| Crystal | Symmetry | Case | Functional | Remark | Calculated energy band gap [eV] | measured |
|---|---|---|---|---|---|---|
| LuCl₃ | P6₃/m | using the NpCl₃ cell parameters | HSE06 | - | 5.77 | - |
| InGaAlAs3 | P63mc | - | r²SCAN+D4 | - | 0.59 | - |
| TlBiF6 | R-3m | - | QSGW | - | 6.12 | - |
| Pm2TbHoN4 | P2/m | - | HSE06 | 4f levels left out | 0.68 | - |
| CuRbF₆ | R3̄m | - | r2SCAN | - | 0.80 | - |
| K3Ba2PaO6 | C2/m | - | HSE06 | - | 4.88 | - |
| ordered Sc₂Te₂.₅S₀.₅ | C2/m | - | HSE06 | - | 0.00 | - |
| CoLiN | Pnma | - | HSE06 | - | 1.11 | - |
| Nb₂ZrBa₃O₉ | P6₃/mmc | - | HSE06 | - | 1.40 | - |
| ZrLiCsF₆ | P312 | (0001) biaxial strain, ε = +3% | evGW0@r²SCAN | - | 11.12 | - |
| SnSr₂F₈ | C2/m | - | HSE06 | - | 6.85 | - |
| InAsO₃ | R3m | - | HSE06 | - | 4.29 | - |
| Ca3Bi4 | Cmcm | - | HSE06 | - | 0.00 | - |
| HgAuTa₄C₂ | P6̄m2 | - | PBEsol | - | 0.00 | - |
| IOF₃ | P2₁2₁2₁ | - | GW (G0W0@r²SCAN) | - | 6.35 | - |
| Tl2SrF8 | C2/m | - | r2SCAN | - | 2.96 | - |
| Sn₆Ba₂Li | Cmmm | - | r2SCAN | - | 0.00 | - |
| TmCrO3 | Pnma | - | HSE06 | 4f levels left out | 4.45 | optical gap = 3.29 eV (from a Tauc plot for a direct gap, at an unstated temperature, by diffuse reflectance, on a powder) |
| ScRbSSe | R3m | - | r2SCAN | - | 1.86 | - |
| SnIrS₄ | C2/m | two-dimensional crystal, 2-layer-thick film | HSE06+D3(BJ) | - | 0.00 | - |
| Ir₃Co | P6₃/mmc | - | HSE06 | - | 0.00 | - |
| Cu₈Co | I4/mmm | - | HISS | - | 0.00 | - |
| SnTh₄Y₂Se₁₂ | P1̄ | - | r²SCAN+rVV10 | - | 0.39 | - |
| Sn₂In₄Au₃ | I4̄m2 | (100) facet, thickness t = 4.6 Å | vdW-DF | - | 0.00 | - |